Computed values

At the r2SCAN level, the (301) surface of NiBeP (Pnma) (no spin) shows an E_surf of 1.05 J m⁻².
At the r2SCAN+U level, Rb3VF6 (C2/m, No. 12) shows a Curie-Weiss temperature θ_CW of -0.009 K.
At the r2SCAN level, Sn2GeSi (P2/m, No. 10) shows a computed minimum direct energy gap of 0.60 eV.
At the PBEsol level, Ag5Sn (P-62m, No. 189) (remark: without LO-TO splitting) shows a highest optical phonon frequency at Γ of 165 1/cm.
According to r2SCAN, HfZrZn17 (R3m, No. 160) has a ρλ along the worst axis of 24.0 ×10⁻¹⁶ Ω m².
According to r2SCAN, La2Pt4InSi3 (P-4m2, No. 115) has a La 5d PDOS at E_F (states/eV/La atom) of 0.70, a La 4f PDOS at E_F (states/eV/La atom) of 0.076, a Pt 5d PDOS at E_F (states/eV/Pt atom) of 0.30, an In 5s PDOS at E_F (states/eV/In atom) of 0.037, an In 5p PDOS at E_F (states/eV/In atom) of 0.43 and a Si 3p PDOS at E_F (states/eV/Si atom) of 0.38.
At the PBEsol level, Ti4TaNb3Ru8 (R-3m, No. 166) shows an elastic tensor component C33 of 362.9 GPa, an elastic tensor component C44 of 64.77 GPa and a Poisson's ratio (Hill) of 0.367.
At the r2SCAN+U level, ZnMnTi2O6 (R3, No. 146) (T/K = 600) shows a median mean free path Λ of thermal energy carriers of 15 nm, a median phonon group velocity (heat-carrying modes) of 3.8 km s⁻¹ and a median lifetime of the phonons responsible for heat conduction of 3.2 ps.
According to r2SCAN+rVV10, Ba4BiAsBr2 (P2/m) has a V_zz(Bi) of 12.4 ×10²¹ V/m², an asymmetry parameter η of the Bi EFG tensor of 0.26, a magnitude of the Bi quadrupole coupling constant of 126 MHz, a Bi NQR frequency ν_NQR (highest line) of 21.0 MHz, a V_zz(As) of 3.42 ×10²¹ V/m² and an asymmetry parameter η of the As EFG tensor of 0.36.
According to r2SCAN, Hf6NbIn5 (Cmmm) has an ε_1 at 633 nm of 3.4 and an optical dielectric constant (imaginary part, 633 nm) of 21.
According to r2SCAN+U+rVV10, VF4 (P21/c) has an averaged V self-IFC of 531 N/m and an averaged F self-IFC of 168 N/m.
According to r2SCAN, Na2NiH4 (I4/mmm, No. 139) (remark: doubtful) has a transverse elastic wave velocity in the polycrystal of 3.381 km s⁻¹ and a Θ_D (elastic) of 523.7 K.
At the r2SCAN level, CaAg5In (I-4m2, No. 119) shows a magnitude of the In quadrupole coupling constant of 65.4 MHz and an In NQR frequency ν_NQR (highest line) of 10.9 MHz.
According to HISS, Ag2MgGeS2Te2 (Fmm2, No. 42) has a computed minimum direct band gap of 1.263 eV.
At the r2SCAN+rVV10 level, the neutral vanadium vacancy in VCr3 (Cmcm, No. 63) (cell size N_atoms = 32) shows a N(E) within ~0.4 eV of E_F of 0.700 states/eV per atom.
At the r2SCAN level, La2HgGe2 (P4/mbm) shows an atomic volume of 26.4 Å³ per atom.
According to r2SCAN with HSE06 band edges, Pt on Ge's site in zinc-blende GeSi (F-43m) has a zero-phonon transition energy for hole capture by the q = -1 defect of 0.75 eV, a Franck–Condon relaxation energy on hole trapping by the -1 charge state of 0.13 eV, a mean phonon energy ħω for hole capture at q = -1 of 34 meV, a S (Huang–Rhys, lower bound) for h⁺ capture at q = -1 of 3.8, a classical barrier ΔE_b for non-radiative hole capture in the -1 charge state of 0.75 eV and an E_em (radiative h⁺ capture, initial charge -1) of 0.62 eV.
At the r2SCAN+rVV10 level, the CdF2(110)/Ti(0001) interface (remark: this method failed its lab check) shows a work of separation of 3.56 J m⁻², a W_ad (capped at 2γ_metal) of 3.56 J m⁻² and a Young contact angle θ_Y of 61 degrees.
At the HSE06 level, TlSbF4 (C2, No. 5) shows an atomic volume of 21.8 Å³ per atom. As measured, TlSbF4 (P21/c) has a volume of 18.04 Å³/atom (diffraction).
According to r2SCAN+rVV10, C14H10CdN2O5 (P2/c, No. 13) has an occupation n_2p per C atom of 2.6, a centroid of the occupied C 2p PDOS (E_VBM = 0) of -4.93 eV, an occupation n_2p per O atom of 4.8 and a centroid of the occupied O 2p PDOS (E_VBM = 0) of -3.95 eV.
At the HSE06+SOC level, conduction electrons in wurtzite-stannite Ag2ZnSiS4 shows a thermoelectric power at 300 K and a carrier density of 1e+18 cm⁻³ of -308 μV K⁻¹, a thermoelectric power at 300 K and a carrier density of 1e+19 cm⁻³ of -132 μV K⁻¹ and a thermoelectric power at 300 K and a carrier density of 1e+20 cm⁻³ of -35 μV K⁻¹.
At the PBE0 level, a calcium-on-zirconium substitution next to a carbon-on-oxygen substitution in m-zirconia (remark: the host may rearrange around C_O–Ca_Zr(+1)) shows a metastable ε(+/0) − E_v of 3.84 eV.
At the r2SCAN+U level, Ba2HoUO6 (I4/m, No. 87) (remark: 4f levels left out) shows an energy above hull (E_hull) of 0.0 meV per atom, a D_calc of 7.84 g/cc and a non-4f contribution to the total magnetic moment of 0.00 μB per formula unit.
According to r2SCAN+rVV10, CoRuWTe6 (P-1, No. 2) has a D_calc of 8.41 g/cc, a decomposition energy ΔE_d (compound minus competing phases) of 63 meV per atom, a cohesive energy per atom of 4.08 eV per atom and a D(E_F) of 0.50 per eV per atom.